Simulation summary

[rSCAN] half-Heusler ScNiSb (space group F-43m), +1% biaxial strain in the (111) plane (remark: doubtful: the gap is so narrow that the bands may be inverted): mean electron mass = 0.82 m_e
[DFT-PBE] InNb₂C MAX phase (space group P6₃/mmc, no. 194): density of states within about 0.2 eV of the Fermi level = 0.441 states/eV per atom
[r2SCAN+rVV10, from the Fermi surface] Pb₃In₁₀Te₃ (space group P4/mmm, no. 123): mean plasma frequency = 5.20 eV
[DFT (r2SCAN)] Pb₅Mg (space group C2/m, no. 12): calculated band gap = 0.00 eV
[r2SCAN+U+rVV10] MnHgNaF₆ (space group P2₁, no. 4): volume = 12.8 Å³/atom
[DFT (r2SCAN)] ZnRh₂Y (space group P4/mmm, no. 123): net moment = 0.00 μB/atom
[DFT (r2SCAN)] YbSm₂CF₄ (space group R-3m, no. 166): energy of formation = -3.16 eV/atom
[DFT (LDA)] NbTa₃N₄O₄ (space group Cm, no. 8), neutral point defect Taᵢ, 36 atoms/cell (remark: doubtful: the moment doesn't fit the electron count, so bands are partly filled on this k-mesh): net spin moment of the cell = 0.735 μB, largest spin moment on one atom = 0.190 μB
[PET-OMat-S+D3(BJ) (machine-learned potential)] AlGaN₂ (space group R3m, no. 160): volume = 11.0 Å³/atom
[DFT-PBEsol] antifluorite Li2S (space group Fm-3m), -3% uniaxial strain along [111]: lowest optical phonon at the zone centre (negative if imaginary) = 336.8 cm⁻¹, mean lattice thermal conductivity at 300 K = 14.03 W/(m K), lattice thermal conductivity across the c axis at 300 K = 13.64 W/(m K), lattice thermal conductivity along the c axis at 300 K = 14.79 W/(m K), mean lattice thermal conductivity at 300 K with a single isotope of each element = 14.61 W/(m K)
[DFT-PBEsol] fluorite-type LaH₂, ε_biax = -0.5% in the (001) plane: density of states within about 0.2 eV of the Fermi level = 0.317 states/eV per atom, mean Fermi velocity = 5.080 10⁵ m/s, Drude plasma energy (mean over directions) = 3.948 eV, Drude plasma energy (in the basal plane) = 3.968 eV, Drude plasma energy (along c) = 3.907 eV, resistivity times mean free path, ρλ (mean over directions) = 16.72 10⁻¹⁶ Ω m²; vs observed: LaH2 (Fm-3m): plasma energy = 3.88 eV (film, ellipsometry)
[DFT-PBEsol] ZnCdSSe (space group P3m1, no. 156), constrained to the HgZnSSe lattice: elastic constant C33 = 113.7 GPa, elastic constant C44 = 18.27 GPa, Poisson's ratio (Hill average) = 0.334, longitudinal speed of sound in a polycrystal = 4.109 km/s, transverse speed of sound in a polycrystal = 2.054 km/s, elastic Debye temperature = 238.5 K
[DFT-PBEsol] 3C-Ag: density of states within about 0.2 eV of the Fermi level = 0.263 states/eV per atom, mean Fermi velocity = 14.17 10⁵ m/s, Drude plasma energy (mean over directions) = 9.213 eV, resistivity times mean free path, ρλ (mean over directions) = 8.325 10⁻¹⁶ Ω m²; vs observed: plasma energy = 9.2 eV (Drude fit with constant interband permittivity)
[DFT (r2SCAN)] BaBe3O4 (space group P-62c): volume = 10.8 Å³/atom
[r2SCAN+rVV10] Zn₂P₂Se₆ (space group P-31c, no. 163): energy of formation = -0.38 eV/atom
[DFT-PBE] AlScYN₃ (space group P3m1, no. 156), point defect O_N (next to 3 Sc and 3 Y), 1 out of 12: substitution energy = -2.88 eV
[DFT-PBEsol] NbZr₂CN₂ (space group P3m1, no. 156) (remark: doubtful): energy of formation = -1.45 eV/atom
[r2SCAN, averaged at 300 K] half-Heusler ZnLiSb: mean hole mass = 0.23 mₑ
[PET-OMAD-S (machine-learned potential)] Al₂RuCo (space group P4/mmm, no. 123): volume = 12.3 Å³/atom
[DFT (r2SCAN)] CrRb₃N₃ (space group P-1, no. 2): energy of formation = -0.36 eV/atom
[DFT (r2SCAN)] RhMg₆O₈ (space group Fm-3m, no. 225) (remark: the magnetic order is undecided): largest atomic moment = 0.58 μB, magnetisation = 0.00 T, lead of parallel spins over the best other order = 0.0 meV per magnetic atom
[DFT-PBEsol] defect chalcopyrite Ga₂CdTe₄: density = 5.763 g/cm³, mean distance to the nearest neighbour = 2.659 Å, lattice constant a = 6.103 Å, lattice constant c = 11.79 Å, mean distance from the Te site to its 3 nearest neighbours = 2.696 Å; vs observed: density = 5.77 g/cm³ (defect chalcopyrite), a = 6.093, c = 11.81 Å (thiogallate)
[DFT (r2SCAN)] FeMn₂O₄ (space group C2/c, no. 15): calculated band gap = 0.32 eV
[DFT (r2SCAN)] GaRh₂Li (space group Fm-3m, no. 225): volume = 12.8 Å³/atom